GLLB-SC run on orthorhombic CaSnO3 finished: band gap calculated with the GLLB-SC functional = 4.92 eV; vs experiment: band gap 4.6 eV (powder, diffuse reflectance)
GLLB-SC run on Ga1 Ge1 Se1 (space group R-3m) finished: band gap calculated with the GLLB-SC functional = 0.76 eV